First-principles data

GGA-PBEsol predicts that the (010) surface plane of Cu2CdSiSe3Te [Cm, monoclinic] (4.1 Å thick layer) has a VBM depth below vacuum of 5.41 eV.

r²SCAN predicts that Pr6N3S4Br [Pnma, orthorhombic] has a rigidity modulus of 38.8 GPa, a tensile modulus of 99.4 GPa, a ν of 0.28, a density ρ of 5.59 g/cm^3, a bulk modulus of 75.6 GPa and a universal anisotropy of 0.17.

HSE gives the point defect H(i) in breyite (CaSiO3) [P-1, triclinic] a trap level E_t − E_v (+/-) of 4.41 eV and a trap depth E_c − E_t (+/-) of 2.19 eV.

LDA gives the (100) surface plane of SrMgPt2Zn [I-4m2, tetragonal] (4.2 Å thick layer) an E_vac − E_F of 2.99 eV.

r²SCAN predicts that amorphous Co65B25Si10 (remark: a learned potential made the glass) has a vibrational specific heat (harmonic, T = 500 K) of 0.529 J/(g K) and a vibrational specific heat (harmonic, T = 600 K) of 0.540 J/(g K).

r²SCAN gives Sr2Zn15Ga2 [R-3m] a plasma energy of 4.12 eV, a Fermi velocity v_F (rms) of 7.35 ×10⁵ m/s, a ρ·λ of 22.8 ×10⁻¹⁶ Ω m², a lowest plasma frequency ω_p of 4.10 eV, a maximum plasma energy ħω_p of 4.16 eV and an electrical resistivity times electron mean free path (ρ·λ) for transport along the best axis of 22.6 ×10⁻¹⁶ Ω m².

r²SCAN predicts that NbFeRu2 [Fm-3m, cubic] has a net magnetization of 1.19 μB/atom.

r²SCAN predicts that Sc4Ni3Al16 [P4/mmm] (remark: metallic, and in good metals electrons carry most of the heat) has a Pugh's ductility index (B/G) of 1.52, a longitudinal sound velocity of 7.49 km s⁻¹, a transverse sound velocity of 4.43 km s⁻¹, a Debye sound velocity v_D of 4.91 km s⁻¹, a Θ_D of 577 K and an amorphous limit of the lattice thermal conductivity of 1.4 W/mK.

r²SCAN + SOC predicts that p-type conduction in YAgSe2 [P-42_1m, tetragonal] has an absolute Seebeck coefficient S(T = 600 K) at doping level N = 1e+18 cm⁻³ of 515 μV K⁻¹, an absolute Seebeck coefficient S(T = 600 K) at doping level N = 1e+19 cm⁻³ of 319 μV K⁻¹, an absolute Seebeck coefficient S(T = 600 K) at doping level N = 1e+20 cm⁻³ of 145 μV K⁻¹ and an absolute Seebeck coefficient S(T = 600 K) at doping level N = 1e+21 cm⁻³ of 95 μV K⁻¹.

HSE gives the Y(Zr)–Mg(Hf) pair in ordered Hf0.5Zr0.5O2 [Pc, monoclinic] (long-range-ordered alloy) a metastable trap level E_t − E_v (-/2-) of 1.35 eV, a metastable trap depth E_c − E_t (-/2-) of 4.23 eV, a metastable trap level E_t − E_v (2-/3-) of 1.32 eV and a metastable trap depth E_c − E_t (2-/3-) of 4.26 eV.

r²SCAN gives Bi2Cu(SeO3)4 [P2_1/c, monoclinic] a rigidity modulus of 20.2 GPa, a tensile modulus of 52.0 GPa, a ν of 0.29, a density ρ of 5.56 g/cm^3, a bulk modulus of 38.0 GPa and a universal anisotropy of 2.1.

r²SCAN gives La12Rh6In [Im-3, cubic] an abs. cross section per particle volume (small sphere in water, 400–700 nm) of 18 μm²/μm³ and an abs. cross section per particle volume (small sphere in water, 700–1350 nm) of 4.7 μm²/μm³.

r²SCAN+rVV10 gives Pd(SO4)2 [C2/m] a Pd 4d PDOS per atom integrated over occupied states of 8.0, an occupied Pd 4d band center relative to the valence band maximum of -3.44 eV, a S 3p PDOS per atom integrated over occupied states of 1.3, an occupied S 3p band center relative to the valence band maximum of -6.25 eV, an O 2p PDOS per atom integrated over occupied states of 4.7 and an occupied O 2p band center relative to the valence band maximum of -3.24 eV.

GGA-PBEsol predicts that ordered Mg0.75Cd0.25Te [P-4m2, tetragonal] has a computed direct band gap of 1.842 eV. Experimentally, Mg0.75Cd0.25Te (alloy, F-43m) has a band gap of 2.8 eV (film).

r²SCAN gives Mg4Au5Bi [P4/mmm, tetragonal] an Au-5d N(E_F) per eV per Au atom of 0.046, a Bi-6s N(E_F) per eV per Bi atom of 0.031 and a Bi-6p N(E_F) per eV per Bi atom of 0.43.

r²SCAN with HSE06 band edges predicts that the point defect H(i) in ZrF4 [P2_1/c, monoclinic] (at the allowed chemical potentials that minimize its formation energy) has an energy of defect formation with the Fermi level at the gap centre of 0.01 eV.

r²SCAN gives LaPd2In5 [Immm] an average Bader volume per La atom of 25.5 Å3, an average Bader volume per Pd atom of 22.7 Å3 and an average Bader volume per In atom of 22.6 Å3.

r²SCAN predicts that Fe2Rh5Ir [I4/mmm, tetragonal] has a net magnetization of 0.00 μB/atom.

r²SCAN predicts that La2Pd3Sn4Ge [P-4m2, tetragonal] has a magnitude of e²qQ/h at the Ge site of 54.1 MHz and a max. NQR freq. (Ge) of 9.02 MHz.

r²SCAN gives Y3Pt4Zn4 [Immm] a DOS at E_F with SOC of 0.49 per eV per atom and a cohesive energy with SOC of 4.47 eV per atom.

r²SCAN gives Rb2KInH6 [Fm-3m, cubic] a DOS effective mass m_d* of the conduction band of 0.37 m₀, an effective DOS N_c (T = 300 K) of 5.7e+18 cm^-3, an energy separation to the next conduction band of 2.77 eV, a hole effective mass of 9.5 m₀, a m_h* (DOS) of 22 m₀ and an effective valence band density of states (300 K) of 2.6e+21 cm^-3.

PET-MAD-S 1.6 (machine-learned potential) gives Cd6HgS3Te4 [R3m, rhombohedral] an incompressibility of 44 GPa.

MACE-MPA-0 (machine-learned potential) gives Ru4Pd4Ni [I4/mmm, tetragonal] a V/N of 14.3 Å3/atom.

r²SCAN+rVV10 predicts that Mg6SbAsN2 [P4/mmm, tetragonal] has a net magnetization of 0.00 μB/atom.